Task: estimate the HSE06 hybrid DFT result for ZnFeO(PO4) (space group Cc).
Answer: calculated electronic band gap 3.6 eV

Task: estimate the r²SCAN+rVV10 result for HgIn₃F₃ (space group P2₁/m, #11).
Answer: 2p-projected electron count per F site in the occupied bands 5.5 and mean energy of the filled fluorine 2p states measured from the Fermi level -6.56 eV

Task: estimate the MACE-MPA-0 (machine-learned potential) result for ZrIrAgIn (space group F4̄3m, #216).
Answer: formation energy -0.3 eV/atom

Q: What does HSE06 hybrid DFT give for monoclinic Cu₂SiS₃ (under biaxial strain of +3% in the (001) plane, other dimensions fixed)?
A: The calculated min. direct gap is 2.270 eV.
As measured, unstrained Cu2SiS3 (Cc) has a band gap of 2.56 eV (powder).